compound  space group  case  lab value  method  result
Co2IrPd2  Immm, #71  -  -  r²SCAN  crystallographic density Dx 12.85 g cm⁻³; E_hull (compound itself excluded from the hull) 74 meV per atom; density of states at the Fermi energy 0.84 per eV per atom
AlF6LiNa2  Pna21, #33  -  -  r2SCAN+rVV10  crystallographic density Dx 2.86 g cm⁻³; E_hull (compound itself excluded from the hull) 57 meV per atom; cohesive energy per atom 4.71 eV atom⁻¹
Ir3K2Te6  R-3, #148  -  -  r2SCAN+rVV10  crystallographic density Dx 7.22 g cm⁻³; cohesive energy per atom 4.13 eV atom⁻¹; density of states at the Fermi energy 0.73 per eV per atom
Hg10Te9  R3m, #160  -  -  r²SCAN  crystallographic density Dx 7.77 g cm⁻³; E_hull (compound itself excluded from the hull) 48 meV per atom; cohesive energy per atom 1.46 eV atom⁻¹; density of states at the Fermi energy 0.116 per eV per atom
Br3InMg2S2  C2/m, #12  -  -  r²SCAN  crystallographic density Dx 3.57 g cm⁻³; E_hull (compound itself excluded from the hull) 47 meV per atom; cohesive energy per atom 3.34 eV atom⁻¹
LiOH·H2O  Pm, #6  -  LiOH(H2O) (monoclinic, C2/m): density 1.51 g/cm³  r2SCAN+rVV10  crystallographic density Dx 1.57 g cm⁻³; cohesive energy per atom 3.76 eV atom⁻¹
fluorite-type Cl2Sr  Fm-3m, #225  -1% biaxial strain in the (110) plane  unstrained Cl2Sr (Fm-3m): density 3.05 g/cm³ (given as specific gravity)  GGA-PBEsol  crystallographic density Dx 3.218 g cm⁻³; average distance from each atom to its closest neighbor 2.971 Å; shortest Cl nearest-neighbour distance 2.971 Å; longest Cl–X distance (X = first-shell neighbor) 2.997 Å; strain perpendicular to the (110) plane 1.008 %
B2 RuGa  Pm-3m  -  a = 3.01 Å (diffraction)  GGA-PBEsol  crystallographic density Dx 10.61 g cm⁻³; average distance from each atom to its closest neighbor 2.589 Å; lattice constant a 2.990 Å; mean bond length between the Ga site and its 8 nearest neighbours 2.589 Å
cubic perovskite CdCl3Tl  -  -  CdCl3Tl (phase not stated): density 5.31 g/cm³  r²SCAN  crystallographic density Dx 5.05 g cm⁻³; E_hull (compound itself excluded from the hull) 47 meV per atom; cohesive energy per atom 2.70 eV atom⁻¹
YBeB  P-6m2  -  -  r²SCAN  crystallographic density Dx 4.23 g cm⁻³; E_hull (compound itself excluded from the hull) 137 meV per atom; cohesive energy per atom 4.95 eV atom⁻¹; density of states at the Fermi energy 0.39 per eV per atom
α-AgGaO2  R-3m  -  -  r²SCAN  crystallographic density Dx 7.27 g cm⁻³; E_hull (compound itself excluded from the hull) -63 meV per atom; cohesive energy per atom 4.27 eV atom⁻¹
HgPd2Se3  P-3m1  -  -  r²SCAN  crystallographic density Dx 8.50 g cm⁻³; density of states at the Fermi energy 0.138 per eV per atom
In3Sr5  I4/mcm, #140  -  -  GGA-PBE  crystallographic density Dx 4.06 g cm⁻³; E_hull (compound itself excluded from the hull) 9 meV per atom; cohesive energy per atom 2.23 eV atom⁻¹; density of states at the Fermi energy 0.97 per eV per atom
ordered Li2PtSn0.5Si0.5  P-4m2, #115  -  -  r²SCAN  crystallographic density Dx 8.30 g cm⁻³; cohesive energy per atom 3.89 eV atom⁻¹; density of states at the Fermi energy 0.31 per eV per atom
BaFe2O3Se  P-31m  -  -  GGA-PBE  crystallographic density Dx 4.84 g cm⁻³; E_hull (compound itself excluded from the hull) 71 meV per atom; cohesive energy per atom 4.92 eV atom⁻¹
CsF3Sn  Pmmn, #59  -  -  rev-vdW-DF2  crystallographic density Dx 4.19 g cm⁻³